hybrid DFT (HSE06) gives Cd5ZnS2Te4 [P1, #1] a unit-cell edge length a of 4.432 angstrom, a lattice parameter b of 7.707 angstrom and a c of 11.65 angstrom.

DFT (r2SCAN) predicts that the Ga 2p core level of MAX-phase Ta2GaC (reference: gallium, in space group 64) has a Fermi-level-referenced binding energy (BE) of 1116.34 eV, a core-electron binding energy shift (ΔCEBE) of -0.06 eV, an initial-state term of the binding energy shift ΔEB of -0.17 eV and a core-hole screening contribution to the binding energy shift of 0.11 eV.

r2SCAN+rVV10 gives Rb2CeAu2Se4 [C2/m, #12] an electron effective mass along [010] of 6.6 m_0.

DFT (r2SCAN) gives Hf11Co4Al9 [Cmmm, #65] a density of states at the Fermi level of 0.40 per eV per atom.

r2SCAN+U predicts that LiBiMnF6 [P-31c] has an electron DOS effective mass of 0.98 m_0, a conduction-band effective DOS at 300 K of 2.4e+19 cm⁻³, an energy offset of the next same-spin conduction band of 0.65 eV, an effective mass of holes of 7.5 m_0, a hole density-of-states effective mass of 8.8 m_0 and a VB effective density of states at 300 K of 6.6e+20 cm⁻³.

DFT (r2SCAN) predicts that CaV2O6 [C2/c] has a second-order elastic constant C44 of 9.0 GPa, a second-order elastic constant C55 of 18.3 GPa, a second-order elastic constant C66 of 39.9 GPa, a second-order elastic constant C15 of -7.0 GPa, a second-order elastic constant C25 of -3.0 GPa and a second-order elastic constant C35 of -1.3 GPa.

DFT (r2SCAN) predicts that LaCo2Ge2 [I4/mmm] (remark: With all its spins parallel, the crystal lies 25 meV per spin above this order in r2SCAN, which is far less than in the model. So its spins don't follow the model, and none of these values can be relied on) has a Néel temperature of 149 K, a TMF of 231 K and a paramagnetic Curie–Weiss temperature of -287 K.

r2SCAN+U+rVV10 gives Cs2AgCuBr4Cl2 [I4/mmm, #139] a n(Cs 5p) per atom summed over filled states of 6.0, a barycentre of the filled part of the Cs 5p band referenced to the Fermi energy of -6.87 eV, a n(Ag 4d) per atom summed over filled states of 9.6, a barycentre of the filled part of the Ag 4d band referenced to the Fermi energy of -3.43 eV, a n(Cu 3d) per atom summed over filled states of 9.5 and a barycentre of the filled part of the Cu 3d band referenced to the Fermi energy of -3.48 eV.

DFT (r2SCAN) gives NiAlSi [Pnma] a R at λ = 450 nm of 43 %, a R at λ = 550 nm of 30 %, a R at λ = 633 nm of 30 % and a R at λ = 650 nm of 36 %.

DFT (r2SCAN) gives Mg3CuAu4 [P4/mmm] a bare conduction-electron plasma energy Ep of 7.88 eV, a minimum principal-axis bare plasma energy ħω_p,min of 7.42 eV, a quasi-static Q_LSPR (−ε1/ε2) at 633 nm of 2.1, a solar absorptance at zero transmittance of 16 %, a luminous transmittance of a 10 nm thick film of 29 % and a bandwidth of hyperbolic dispersion of 0.00 eV.

DFT (r2SCAN) predicts that NaYMgWO6 [P2_1, #4] has a largest ωLO among the polar modes of 893 cm⁻¹.

HSE06 + spin-orbit coupling gives holes in Ti9SnO20 [C2/m, #12] a thermoelectric power at 600 K and a carrier density of 1e+18 cm⁻³ of 660 μV K⁻¹, a thermoelectric power at 600 K and a carrier density of 1e+19 cm⁻³ of 462 μV K⁻¹, a thermoelectric power at 600 K and a carrier density of 1e+20 cm⁻³ of 266 μV K⁻¹ and a thermoelectric power at 600 K and a carrier density of 1e+21 cm⁻³ of 94 μV K⁻¹.

hybrid DFT (HSE06) gives Cd3HgBeSTe4 [Pm, #6] a directionally averaged hole effective mass (harmonic mean) of 0.248 m_0 and an enthalpy of mixing ΔH_mix from the R3m end members Cd4BeSTe4 and Hg4BeSTe4 of -4.289 meV atom⁻¹.

DFT-PBEsol predicts that niobium metal (Nb) ((001) plane strained biaxially by +2%, remaining dimensions unchanged) has an electronic density of states near the Fermi level (within about 0.2 eV) of 1.582 states/eV per atom, an average Fermi velocity of 5.392 10⁵ m/s, a Drude plasma energy ħω_p averaged over directions of 9.059 eV, an in-plane Drude plasma frequency of 8.999 eV, a c-axis Drude plasma frequency of 9.178 eV and a bulk resistivity × MFP, directional mean of 3.952 10⁻¹⁶ Ω m². In experiments on unstrained Nb (Im-3m), the plasma energy is 7.91 eV (from infrared Drude fit, optical), the plasma energy is 7.21 eV (from infrared Drude fit, optical) and the product of resistivity and mean free path is 3.7 10⁻¹⁶ Ω m² (the empirical constant of Goodman and Kuhn).

DFT (r2SCAN) predicts that Mn2NiGe2 [Pmc2_1, #26] has an average Bader volume per Mn atom of 11.3 Å³, an average Bader volume per Ni atom of 13.1 Å³ and an average Bader volume per Ge atom of 18.0 Å³.

DFT (r2SCAN) gives HfZr6Zn5 [Immm, #71] an absorptive part of the interband relative permittivity at 0.5 eV of 91, an absorptive part of the interband relative permittivity at 0.75 eV of 58, an absorptive part of the interband relative permittivity at 1 eV of 43, an absorptive part of the interband relative permittivity at 1.25 eV of 32, an absorptive part of the interband relative permittivity at 1.5 eV of 27 and an absorptive part of the interband relative permittivity at 2 eV of 20.